Computed values

We ran r²SCAN on KCr4O8 in I4/m and found that its TC is 516 K, its magnetic ordering temperature in the mean-field approximation is 839 K, its asymptotic Curie temperature is 839 K and its magnon bandwidth is 297 meV. In experiments on KCr4O8 (I4/m), the Curie temperature is 180 K. We ran r²SCAN on ZrVCo4 in F-43m and found that its TC is 572 K, its magnetic ordering temperature in the mean-field approximation is 911 K, its asymptotic Curie temperature is 693 K and its magnon bandwidth is 568 meV. When Ni2LuO4 in Fd-3m is calculated with r²SCAN, the TC is 214 K, the magnetic ordering temperature in the mean-field approximation is 264 K, the asymptotic Curie temperature is 264 K and the magnon bandwidth is 131 meV. We ran r²SCAN+U+rVV10 on VCaKBr6 in C2/c and found that its TC is 0.49 K, its magnetic ordering temperature in the mean-field approximation is 0.79 K, its asymptotic Curie temperature is 0.79 K and its magnon bandwidth is 0.49 meV. When Pd4Au in Immm is calculated with r²SCAN, the TC is 252 K, the magnetic ordering temperature in the mean-field approximation is 313 K, the asymptotic Curie temperature is 313 K and the magnon bandwidth is 676 meV. When In4Sc5 in P6_3/mcm is calculated with r²SCAN, the TC is 44 K, the magnetic ordering temperature in the mean-field approximation is 61 K, the asymptotic Curie temperature is 61 K and the magnon bandwidth is 103 meV. We ran r²SCAN on TiV5Mn4 in P4/mmm (remark: may be wrong, to judge by measurements) and found that its TC is 2460 K, its magnetic ordering temperature in the mean-field approximation is 3610 K and its asymptotic Curie temperature is -6330 K. We ran r²SCAN+U on Cr2Ba3O8 in Cc and found that its TC is 15 K, its magnetic ordering temperature in the mean-field approximation is 21 K, its asymptotic Curie temperature is 21 K, its magnon bandwidth is 19 meV, its quadratic spin-wave dispersion coefficient is 44 meV Å² and its exchange stiffness A is 0.17 pJ/m. In experiments on Cr2Ba3O8 (R-3m), the Curie-Weiss temperature is -6.6 K (by magnetic susceptibility, on a polycrystal).